## Bi2SnTe2 (space group R-3m)
DFT (r2SCAN) results
cell volume per atom: 33.5 Å³ per atom

## MnTiF8 (space group Imm2)
r²SCAN+U results
density ρ: 3.51 g/cc
decomposition energy (negative if stable): 8 meV/atom

## rocksalt sodium bromide (space group Fm-3m), at 4 GPa
PET-OMAD-S (machine-learned potential) results
cell volume per atom: 22.8 Å³ per atom
observed: NaBr (Fm-3m) at ambient pressure: volume 26.64 Å³/atom (diffraction)

## Sc2CoNiGa2 (space group Pmc21)
DFT-PBE results
cell volume per atom: 15.7 Å³ per atom

## stannite Cu2MnSnSe4 (space group I-42m)
hybrid DFT (HSE06) results
calculated minimum vertical gap between the valence and conduction bands: 0.86 eV
observed: Cu2MnSnSe4 (kesterite, I-4): band gap 0.88 eV (direct)

## RbCdScF6 (space group F-43m)
DFT (r2SCAN) results
E_f: -3.40 eV atom⁻¹

## Cr3Zr4S8 (space group P-3m1)
DFT (r2SCAN) results
cell volume per atom: 18.0 Å³ per atom

## rocksalt lithium fluoride, at 1.5 GPa
PBE+D3(BJ) results
cell volume per atom: 7.8 Å³ per atom
observed: LiF (Fm-3m) at ambient pressure: volume 8.17 Å³/atom (diffraction)